Simulation summary

At the RPBE against the same mixture relaxed again level, the Sr-Ni-Pt compound Sr$_3$NiPt$_5$ [P$\bar{3}$m1, no. 164] (compare: mixture) shows an energy in RPBE above the mixture of its competing phases of 28 meV per atom. According to r²SCAN, a (001) slab of BaSr$_2$ZnO$_4$ (barium strontium zinc oxide) [Cmcm, no. 63] (terminated by a half layer of BaZnO, with O beneath) has a surface energy of 0.99 J/m2. According to r2SCAN + spin-orbit coupling, FeCoAlGe [P4mm] has an orbital moments (spins along c, Fe) of 0.002 μB, an orbital moments (spins along c, Co) of 0.019 μB and an orbital moments (spins along a, Fe) of 0.008 μB. According to HSE, a nitrogen substitutional on oxygen (NO) in AlGeO$_3$ [P$\bar{3}$1m, no. 162] has a transition level above valence band (0/-1) of 2.43 eV and a transition level below conduction band (0/-1) of 2.60 eV. At the r²SCAN level, the La-Pd-Ag-Au compound La$_4$PdAgAu$_2$ [R$\bar{3}$m, no. 166] shows a plasma frequency of 4.46 eV, a rms Fermi velocity of 4.80 ×10⁵ m/s, a resistivity times mean free path of 12.7 ×10⁻¹⁶ Ω m², a lowest plasma frequency of 4.25 eV, a highest plasma frequency of 4.56 eV and a resistivity times mean free path along best axis of 12.2 ×10⁻¹⁶ Ω m². According to r2SCAN+rVV10, In3SbTe2 [I4/mmm] has a bulk modulus of 54 GPa. According to optB88-vdW, Al$_2$GeSe [I$\bar{4}$2d, no. 122] has a formation energy of -0.49 eV/atom. According to r2SCAN+rVV10, BAsO$_3$ [P$\bar{1}$, no. 2] has an elastic constant (C11) of 150 GPa, an elastic constant (C12) of 13.6 GPa, an elastic constant (C13) of -2.3 GPa, an elastic constant (C22) of 43.6 GPa, an elastic constant (C23) of 7.6 GPa and an elastic constant (C33) of 43.8 GPa. According to r²SCAN, Pb2RhF7 [P21/c] has a volume of 14.6 Å³/atom. When it is measured, the volume is 14.57 Å³/atom (diffraction). At the r²SCAN level, FeZrBC [P4/nmm, no. 129] shows a unscreened plasma energy of free electrons of 2.72 eV, a least unscreened plasma energy over polarisations of 2.09 eV, a lowest plasmon of 20.12 eV, a sunlight absorbed by an opaque piece of 43 %, a daylight through a 10 nm film of 22 % and a width of hyperbolic range of 0.00 eV. According to HSE, ordered Cs$_{0.5}$K$_{0.5}$GaH$_4$ [R$\bar{3}$, no. 148] has a calculated band gap of 5.98 eV. At the HSE level, Bi substituting for Al in purple plague (AuAl2) [Fm-3m] (1 in 32) shows a density of states within about 0.4 eV of the Fermi level of 0.279 states/eV per atom. At the r²SCAN level, HfZrBiAs (hafnium zirconium bismuth arsenide) [P$\bar{6}$m2, no. 187] shows a states at the Fermi level per eV per atom of its element (Hf 5d) of 0.41, a states at the Fermi level per eV per atom of its element (Zr 4d) of 0.51, a states at the Fermi level per eV per atom of its element (Bi 6s) of 0.005, a states at the Fermi level per eV per atom of its element (Bi 6p) of 0.038, a states at the Fermi level per eV per atom of its element (As 4s) of 0.001 and a states at the Fermi level per eV per atom of its element (As 4p) of 0.021. At the r²SCAN level, KIrO$_2$ (potassium iridium oxide) [R$\bar{3}$m, no. 166] shows a bulk modulus of 135 GPa. At the r2SCAN+rVV10 level, ordered Cd$_{0.75}$Zn$_{0.25}$Se [P$\bar{4}$3m, no. 215] shows a shear modulus of 17.2 GPa, a Young's modulus of 46.8 GPa, a Poisson ratio of 0.36, a density of 5.57 g/cm³, a hydrostatic bulk modulus of 57.1 GPa and a universal anisotropy index of 1.1. At the HSE06 + spin-orbit coupling level, Hf$_3$PN$_6$ [Cmc2$_1$, no. 36] shows a undoped Seebeck coefficient (300 K) of 1 μV/K, a undoped Seebeck coefficient (600 K) of 6 μV/K and a undoped Seebeck coefficient (900 K) of 10 μV/K. According to MVS, ordered Sn$_{0.125}$Ge$_{0.125}$Si$_{0.75}$ [Pmm2, no. 25] (at 2 GPa) has a calculated band gap of 0.54 eV. At the r2SCAN+rVV10 level, C$_{16}$H$_{13}$ClOS [Cc, no. 9] shows a bulk over shear modulus of 2.66, a longitudinal sound speed of 3.52 km/s, a transverse sound speed of 1.76 km/s, a mean sound speed of 1.98 km/s, a Debye temperature of 272 K and a minimum lattice thermal conductivity of 0.83 W/(m K). At the r2SCAN+U+rVV10 level, K$_3$MoCl$_6$ (potassium molybdenum chloride) [P2$_1$/c, no. 14] shows an energy above hull of 0.0 meV/atom and a density of 2.62 g/cm³. At the r²SCAN level, CuSeO$_3$ [P2$_1$/c, no. 14] shows an elastic constant (C46) of 0.0 GPa. According to r²SCAN, CaMgS$_2$ (calcium magnesium sulfide) [Cmcm, no. 63] has a hole mass (along c) of 0.45 m_e, a hole mass (along a) of 0.99 m_e and a hole mass (along b) of 1.4 m_e. At the r2SCAN+rVV10 level, amorphous Si78Zr22 oxide (remark: a learned potential made the glass) shows a harmonic heat capacity (100 K) of 0.235 J/(g K), a harmonic heat capacity (150 K) of 0.364 J/(g K), a harmonic heat capacity (200 K) of 0.471 J/(g K), a harmonic heat capacity (250 K) of 0.559 J/(g K), a harmonic heat capacity (300 K) of 0.632 J/(g K) and a harmonic heat capacity (400 K) of 0.741 J/(g K). According to r²SCAN, YHf4N6 [Cmcm] has a mean Bader basin volume (Y) of 12.6 Å³, a mean Bader basin volume (Hf) of 10.7 Å³ and a mean Bader basin volume (N) of 13.5 Å³. According to r2SCAN+rVV10 shifted to the HSE06 gap, NpTl$_2$O$_2$Cl$_4$ [C2/m, no. 12] has an onset of direct absorption at 1 per μm of 3.31 eV, a calculated onset above band gap of 0.51 eV, an onset of direct absorption at 10 per μm of 3.95 eV, a direct absorption at 589 nm of 0.00 per μm and an efficiency of an ideal solar cell 0.5 μm thick by direct absorption of 2.3 %.